Crystal & Space group & System & Method & Remark & Result & experiment \\
\hline
Mn5 O12 V4 & C2/c & - & r2SCAN+U & - & largest atomic moment 4.01 μB; magnetisation 0.15 T; lead of parallel spins over the best other order -21 meV per magnetic atom & - \\
Ir2 Ni1 Se4 & C2/m & - & r2SCAN & - & volume 18.3 Å³ per atom & - \\
As4 In2 Mg1 Sn1 & I$\bar{4}$2m & C replacing As (CAs) & r2SCAN+rVV10 with HSE06 band edges & - & transition level above valence band (0/-1) 0.03 eV; transition level below conduction band (0/-1) 0.89 eV & - \\
Ag2 Ba1 Se4 Si1 & I222 & - & r2SCAN+rVV10 & - & hole mass (along a) 0.31 m_e; hole mass (along b) 0.34 m_e; hole mass (along c) 0.56 m_e & - \\
GaAs (gallium monoarsenide) & - & vacancy-B pair (VAs–BGa) & r2SCAN & B_Ga–v_As can rearrange into a lower defect; v_As can rearrange into a lower defect & binding energy (positive if they attract) (B_Ga(0) + v_As(+3) → B_Ga–v_As(+3)) 0.25 eV; binding energy (positive if they attract) (B_Ga(0) + v_As(+1) → B_Ga–v_As(+1)) 0.17 eV & - \\
Ba2 Ce1 Se6 U1 & P2$_{1}$/c & - & r2SCAN+rVV10 & - & states at the Fermi level 0.61 per eV per atom & - \\
ZrTi5C4 & P3m1 & - & GFN1-xTB (tight binding) & without LO-TO splitting & top optical phonon 587 cm⁻¹ & - \\
SnGeS2 & P21/m & - & r2SCAN + SOC & - & valence spin splitting 0.00 meV; valence spin splitting coefficient α 0.00 eV Å; conduction spin splitting 0.00 meV; conduction spin splitting coefficient α 0.00 eV Å & - \\
amorphous Ge$_{5}$Sb$_{39}$Se$_{56}$ & - & - & r2SCAN+rVV10 & a learned potential made the glass & harmonic heat capacity (500 K) 0.258 J/(g K); harmonic heat capacity (600 K) 0.259 J/(g K) & - \\
C5 Nb4 Ta1(011) slab & Immm & terminated by C over Ta & r2SCAN & - & work function 4.57 eV & - \\
Ni6 Pd1 Rh1 & P4/mmm & - & r2SCAN & - & elastic constant (C11) 298 GPa; elastic constant (C12) 169 GPa; elastic constant (C13) 170 GPa; elastic constant (C33) 299 GPa; elastic constant (C44) 133 GPa; elastic constant (C66) 135 GPa & - \\
In2 Ir1 & Fm$\bar{3}$m & neutral Ir on the In site (IrIn), 24-atom supercell & HSE06 & - & density of states within about 0.4 eV of the Fermi level 0.469 states/eV per atom & - \\
cubic ErMg (110)/cubic SiGe (110) interface & - & - & r2SCAN+rVV10 & this method failed a lab check: work of separation & work of separation 2.88 J/m² & - \\
η-carbide W$_{3}$Mn$_{3}$C & - & - & r2SCAN + SOC & - & spin magnetisation 0.40 T & - \\
Cu1 In1 Pd1 Pt1 & Pmmm & - & r2SCAN & - & resistivity times mean free path along worst axis 24.6 ×10⁻¹⁶ Ω m² & - \\
Cd1 Eu1 Sn1(10$\bar{1}$1) slab & P6$_{3}$mc & terminated by half a layer of Eu over Cd & r2SCAN & - & work function 2.93 eV & - \\
Bi1 Ca1 La1 Te1 & R3m & - & r2SCAN+rVV10 & - & mean electron mass 0.31 electron masses & - \\
Ca4SbAsI2 & P2/m & - & r2SCAN+rVV10 & - & mean Bader basin volume (Ca) 15.3 Å³; mean Bader basin volume (Sb) 51.0 Å³; mean Bader basin volume (As) 44.7 Å³; mean Bader basin volume (I) 50.7 Å³ & - \\
RbKS & Pnma & K vacancy, in the growth that favours it most & r2SCAN+rVV10 with HSE06 band edges & further charges may be stable & formation energy with Fermi level at valence band top (charge 0) 0.98 eV; formation energy with Fermi level at valence band top (charge -1) 1.94 eV & - \\
Ca4 Se1 Te3 & Cmmm & uniaxial ε_[010] = +3%, ε$_{⊥}$ = 0 & r2SCAN & - & static permittivity 13.3 & - \\
C1 Ho2 N2 O2 & P$\bar{3}$m1 & n-type conduction & HSE06 & - & highest power factor over relaxation time (300 K) 3.7 ×10¹⁰ W/(m K² s); highest power factor over relaxation time (600 K) 10 ×10¹⁰ W/(m K² s); highest power factor over relaxation time (900 K) 22 ×10¹⁰ W/(m K² s) & - \\
Br1 Gd1 I1 & Pm & - & r2SCAN+rVV10 & - & mean field temperature 781 K; Curie Weiss temperature 772 K; magnon bandwidth 90 meV & - \\
At3 Ba6 Bi2 Sb1 & C2/m & - & r2SCAN+rVV10 & - & field gradient Vzz (Bi) 11.1 ×10²¹ V/m²; field gradient's asymmetry (Bi) 0.00; quadrupole coupling size (Bi) 113 MHz; highest NQR line (Bi) 18.8 MHz; field gradient Vzz (Sb) 4.77 ×10²¹ V/m²; field gradient's asymmetry (Sb) 0.01 & - \\
La1 Na4 Np3 Se8 & R$\bar{3}$m & - & r2SCAN+rVV10 & - & other spins edge below the valence band top 1.66 eV; other spins edge above the conduction band bottom 0.44 eV & - \\
Heusler UNi$_{2}$In & - & - & r2SCAN & - & plasma frequency 3.02 eV; rms Fermi velocity 2.28 ×10⁵ m/s; resistivity times mean free path 14.1 ×10⁻¹⁶ Ω m² & - \\
HfZrO$_{4}$ (hafnium zirconate) & Pc & Y-Ga pair (YHf–GaHf), alloy with ordered site occupancy & HSE06 & some electrons of Ga_Hf–Y_Hf(-4) may be the host's own; the host may rearrange around Ga_Hf–Y_Hf(-4) & transition level above valence band (-2/-4) 5.47 eV; transition level below conduction band (-2/-4) 0.12 eV & - \\
S1 Se1 U1 & Pnma & - & HSE06 & - & net moment 0.67 μB per atom & saturation moment per atom = 0.3633 μB (2 K, SQUID magnetometry) \\
Cl8 Fe2 Sb1 & C2/m & - & r2SCAN+U+rVV10 shifted to the HSE06 gap & - & computed onset above band gap 0.05 eV; onset of direct absorption at 10 per μm 0.48 eV; direct absorption at 589 nm 5.7 per μm & - \\
MgHg2CdTe4 & I-42m & - & r2SCAN+rVV10 & - & field gradient Vzz (Te) -15.8 ×10²¹ V/m²; field gradient's asymmetry (Te) 0.62 & - \\
Rb2PdC2 & P-3m1 & - & r2SCAN & - & energy above hull 0.0 meV/atom; cohesive energy 4.21 eV/atom; density 3.78 g/cm³ & - \\
cubic Cs (110)/orthorhombic BaPd (010) interface & - & - & r2SCAN+rVV10 & - & work of separation 0.234 J/m²; shortest distance across 4.44 Å; contact potential 0.00483 eV & - \\
Pb8 Te1 & I4/mmm & - & r2SCAN+rVV10 & - & energy of formation -0.01 eV per atom & - \\